Calculated properties

Crystal & Space group & System & Functional & Remark & Result & experimental value \\
\hline
monoclinic chromium thiophosphate & C2/m, no. 12 & sheet, 2-layer & rev-vdW-DF2 & - & cleavage energy Ecl 0.31 J/m^2 & - \\
tetragonal CoNiCs2O4 & I-4, no. 82 & - & r2SCAN+U & - & net magnetization 0.12 μ_B/atom & - \\
monoclinic ferric oxide & C2/m, no. 12 & - & r2SCAN+U & - & crystal density 4.81 g/cc; signed distance to the hull of all other phases (positive above) 164 meV per atom & Fe2O3 (trigonal, R-3c): density 5240 kg/m³ (293 K) \\
zinc blende beryllium telluride & - & - & PW91 & - & V/N 22.8 A^3/atom & - \\
tetragonal calcium nitride & I4/mmm, no. 139 & non-spin-polarized & r2SCAN & - & ΔHf -0.65 eV per atom & Ca3N2 (Ia-3): formation enthalpy -439.6 kJ/mol (298 K) \\
tetragonal ZrURb2O6 & P4mm, no. 99 & - & r2SCAN & - & crystal density 6.51 g/cc; signed distance to the hull of all other phases (positive above) 46 meV per atom; cohesive energy of the solid 6.04 eV per atom & - \\
FeCrO3 & R3c & - & r2SCAN & - & ΔHf -2.05 eV per atom & - \\
tetragonal Ru2ScSi2 & I4/mmm, no. 139 & - & r2SCAN & - & bulk elastic modulus 175 GPa & - \\
trigonal SnK2As2S6 & P-3, no. 147 & - & r2SCAN & - & ΔHf -0.73 eV per atom & - \\
trigonal AlYN2 & P3m1, no. 156 & biaxially strained by -3% in the (0001) plane & MACE-MPA-0+D3(BJ) (machine-learned potential) & - & V/N 13.6 A^3/atom & - \\
half-Heusler CuMgSb & F-43m, no. 216 & - & LDA & - & lowest zone-centre optic mode frequency (negative when imaginary) 171.8 cm⁻¹ & - \\
KBaAs & F-43m & - & r2SCAN+rVV10 & - & crystal density 3.58 g/cc; signed distance to the hull of all other phases (positive above) 44 meV per atom; cohesive energy of the solid 3.04 eV per atom & - \\
Na2ZnGeO4 & Pc & - & r2SCAN & - & crystal density 3.89 g/cc; signed distance to the hull of all other phases (positive above) -20 meV per atom; cohesive energy of the solid 4.25 eV per atom & - \\
rock-salt PbSe & Fm-3m & -2% uniaxial strain along [001] & PBE & - & V/N 29.4 A^3/atom & unstrained PbSe (Fm-3m): volume 28.71 Å³/atom (diffraction) \\
cubic Ga2PtLi & Fm-3m, no. 225 & - & PET-OMAD-S (machine-learned potential) & without LO-TO splitting & highest phonon wavenumber at q = 0 (without LO–TO splitting) 345 cm⁻¹ & - \\
Ni2FeOF5 & I41md & - & r2SCAN+U & - & largest altermagnetic band splitting 0.45 eV; average altermagnetic spin splitting 0.101 eV; energy of the lowest non-altermagnetic order relative to the lowest altermagnetic order 0.3 meV per magnetic atom & - \\
BaCd2Tl2 & I4/mmm & element: Ba & PET-MAD, harmonic (on a structure that the potential relaxed and DFT didn't) & - & MLIP-predicted lowest ω_opt(Γ) (< 0 if imaginary) 30 cm⁻¹; highest Γ-point phonon frequency without LO-TO splitting (machine-learning potential) 112 cm⁻¹; lowest cell-doubling zone-boundary phonon frequency (MLIP, imaginary modes shown as negative) 26 cm⁻¹; most negative phonon frequency (MLIP, 0 if no imaginary modes) 0 cm⁻¹; upper limit of the phonon spectrum predicted by an ML potential 127 cm⁻¹; MLIP-predicted mean phonon wavenumber 74 cm⁻¹ & - \\
rhombohedral cadmium cyanamide & R-3m, no. 166 & - & PBEsol & - & V/N 13.1 A^3/atom & volume 13.10 Å³/atom (diffraction) \\
CaPtSi3 & I4mm & - & isotropic Eliashberg theory in r2SCAN & - & superconducting transition temperature from isotropic Eliashberg theory 1.7 K & superconducting temperature 2.3 K (from the heat capacity's onset, on a polycrystal with impurity phases) \\
hexagonal Ti2SiN & P63/mmc, no. 194 & - & r2SCAN & - & net magnetization 0.00 μ_B/atom & - \\
orthorhombic Hf2ScKO6 & Amm2, no. 38 & at 5 GPa & GLLB-SC & - & calculated direct band gap 6.817 eV & - \\
tetragonal PdNb & P4/mmm, no. 123 & - & r2SCAN & - & V/N 16.1 A^3/atom & - \\
Ca(BF4)2 & I4/m & - & r2SCAN+rVV10 & - & ΔHf -3.46 eV per atom & - \\
rhombohedral CuYOSe & R-3m, no. 166 & - & a Pourbaix diagram (r2SCAN+rVV10, with tabulated energies of ions and oxides) & - & peak proportion of atoms other than oxygen and hydrogen passing into solution or the gas phase in the −0.7 to 0.7 V window at pH 7 67 %; Pilling–Bedworth ratio for the O-containing solids formed at the material's least stable point from −0.7 to 0.7 V at pH 7 0.3; maximum aqueous decomposition free energy ΔG_pbx between −0.7 and 0.7 V at pH 7 0.40 eV per atom & - \\
TiP-type zirconium monoarsenide & P63/mmc, no. 194 & biaxially strained by -1% in the (0001) plane & r2SCAN & - & calculated band gap 0.00 eV & unstrained ZrAs (P63/mmc): band gap 0 eV (metallic, no gap) \\
rhombohedral BiRbS2 & R-3m, no. 166 & - & PET-OMAD-S (machine-learned potential) & - & V/N 28.0 A^3/atom & - \\
tetragonal Cu3ZrSi2 & P4/nmm, no. 129 & - & phonons alone in r2SCAN, at 300 K & - & electron mean free path λ at 300 K (r2SCAN) 12.8 nm & - \\
rock-salt LaSb & Fm-3m & -3% biaxial strain in the (001) plane, other dimensions held & PBE+D3 & - & mean density of states in a window of roughly ±0.2 eV centred on EF 0.170 states/eV per atom; average Fermi velocity 4.962 10⁵ m/s; isotropically averaged Drude plasma energy 1.821 eV; Drude plasma frequency for light polarized in the basal plane 1.848 eV; bare c-axis plasma frequency ωp,c 1.766 eV; bulk resistivity × MFP, directional mean 80.06 10⁻¹⁶ Ω m² & - \\
orthorhombic TiZrSi4 & Amm2, no. 38 & V_Si^0 defect (site 2 of 4), 30-atom cell, μi = μi(pure element) & revPBE & doubtful: it includes the strain energy of another functional's geometry & energy of formation 0.70 eV & - \\
cubic Cu4MgLu & F-43m, no. 216 & - & r2SCAN & - & crystal density 8.44 g/cc; signed distance to the hull of all other phases (positive above) -33 meV per atom; cohesive energy of the solid 3.84 eV per atom; electronic density of states at the Fermi level N(EF) 0.41 per eV per atom & - \\
trigonal SnHgSe3 & P3m1, no. 156 & sheet, 2-layer & PBE+D3(BJ) & - & cleavage energy Ecl 0.41 J/m^2 & - \\
AlN & Fm-3m & - & PBE & - & bulk elastic modulus 252 GPa & bulk modulus 221 GPa (rock-salt, high-pressure phase, zero-pressure value, energy-dispersive XRD) \\